Calculated properties

compound & space group & system & functional & remark & result & observed \\
\hline
alpha-beryllium iodide & - & T = 600 K & r²SCAN+rVV10 & - & frequency ω at which the normalized cumulative κ$_{L}$ of 100 nm grains reaches 50% 59 cm⁻¹; frequency ω at which the normalized cumulative κ$_{L}$ of 100 nm grains reaches 90% 400 cm⁻¹ & - \\
PtIrGe & F-43m & neutral Ge on the Pt site, supercell size: 24 atoms & r²SCAN & - & average DOS within approximately ±0.4 eV of the Fermi level 0.271 states/eV per atom & - \\
Sc$_{5}$Si$_{3}$ & P6$_{3}$/mcm & T = 600 K & r²SCAN & metallic, and in good metals electrons carry most of the heat; by r2SCAN, their part is 7.9 W/(m K) at 300 K; the lattice part leaves out scattering by electrons, so may be too high & κ$_{lat}$ (a axis) 3.6 W/m·K; b-direction phonon thermal conductivity k$_{ph}$ 3.6 W/m·K; c-axis lattice thermal conductivity 2.6 W/m·K & - \\
V2FeAl & F-43m & - & r²SCAN & - & crystal density 5.87 g/cm3; E$_{hull}$ (compound itself excluded from the hull) 42 meV/atom; E$_{coh}$ per atom 4.63 eV atom⁻¹; electronic density of states at the Fermi level N(E$_{F}$) 0.07 per eV per atom & - \\
Pr2ThS5 & Pnma & - & r²SCAN & - & bulk modulus B 75 GPa & - \\
cadmium oxide & I4/m & uniaxial strain ε = +1.2% along [100] & r²SCAN & - & volume 19.3 Å3/atom & unstrained CdO (Fm-3m): volume 12.95 Å³/atom (diffraction) \\
monoclinic La₄TeSeS₂ & P2/m, monoclinic & - & r²SCAN+rVV10 & - & real part of the dielectric function at 633 nm -2.1; imaginary part of the dielectric constant at a wavelength of 633 nm 2.7 & - \\
CuY$_{2}$Ge$_{2}$O$_{8}$ & Cm & - & r²SCAN+U & - & average Y Bader charge 2.30 e; average Cu Bader charge 1.17 e; average Ge Bader charge 2.46 e; average O Bader charge -1.34 e & - \\
U$_{2}$MgRb$_{2}$S$_{6}$ & C2/m & - & r²SCAN+rVV10 & - & magnetization 0.15 T; spin polarisation at the Fermi level 100 % & - \\
CoUPbBaO$_{6}$ & P4/nmm & - & PBEsol+SOC & doubtful & magnetic moment 0.28 μB/atom & - \\
crystalline NbTa on amorphous Al2O3 & - & - & r²SCAN with HSE06 band edges & a learned potential made the glass; doubtful & barrier height Φ$_{Bp}$ 4.307 eV & - \\
AgPt$_{8}$Ba$_{3}$ & R3m & - & r²SCAN & - & average atomic basin volume of barium from Bader analysis 21.1 Å³; average atomic basin volume of platinum from Bader analysis 20.2 Å³; average atomic basin volume of silver from Bader analysis 18.6 Å³ & - \\
SnGa$_{2}$BeP$_{4}$(121) slab & I-4 & - & r²SCAN & - & surface energy σ 1.02 J/m2 & - \\
CrF3 & R-3 & - & HSE06 & - & calculated energy gap 5.41 eV & - \\
Sr2LuBiO6 & P21/c & - & r²SCAN & - & elastic tensor component C$_{44}$ 77.3 GPa; elastic tensor component C$_{55}$ 67.8 GPa; elastic tensor component C$_{66}$ 80.2 GPa; elastic tensor component C$_{15}$ -0.4 GPa; elastic tensor component C$_{25}$ 2.8 GPa; elastic tensor component C$_{35}$ -4.2 GPa & - \\
PdSrLiAs$_{2}$ & I-4m2 & - & r²SCAN & - & density of states at the Fermi energy 0.26 per eV per atom & - \\
SrCu2Ag & R3m & - & r²SCAN & - & Im ε$_{inter}$ at ħω = 0.5 eV 92; Im ε$_{inter}$ at ħω = 0.75 eV 68; Im ε$_{inter}$ at ħω = 1 eV 28; Im ε$_{inter}$ at ħω = 1.25 eV 13; Im ε$_{inter}$ at ħω = 1.5 eV 7.7; Im ε$_{inter}$ at ħω = 2 eV 5.3 & - \\
NaPoSe$_{2}$ & I4$_{1}$/amd & - & PBEsol & - & volume 26.4 Å3/atom & - \\
Sr$_{3}$BaO$_{4}$ & Cmmm & - & r²SCAN shifted to the HSE06 gap & - & static refractive index n(0) 1.86; optical dielectric constant 3.44; 589 nm refractive index 1.89; Δn(λ → ∞) 0.000; optical birefringence at 589 nm 0.001; V-number 33 & - \\
ruthenium monoboride(010) slab & Immm & 12.3 Å thick film & r²SCAN+SOC & - & surface energy σ 3.20 J/m2 & - \\
magnesium arsenate & P2$_{1}$/c & - & r²SCAN & - & average Mg Bader charge 1.77 e; average As Bader charge 2.86 e; average O Bader charge -1.38 e & - \\
In$_{5}$RhMg$_{8}$ & I-4 & - & r²SCAN & - & real part of the dielectric function at 633 nm -24; imaginary part of the dielectric constant at a wavelength of 633 nm 20 & - \\
MgF2 & Pbcn & F vacancy & HSE06 & - & (0/+) donor level above the valence band 7.25 eV; (0/+) donor level below the conduction band 2.41 eV; (−/0) acceptor level above the valence band 8.39 eV; (−/0) acceptor level below the conduction band 1.27 eV & - \\
monoclinic Pr₂AuP₂O & C2/m, no. 12 & - & r²SCAN & - & O-site V$_{zz}$ 0.46 ×10²¹ V/m²; size of the O NMR quadrupolar coupling C$_{Q}$ 0.284 MHz; highest NQR transition frequency for O 0.083 MHz & - \\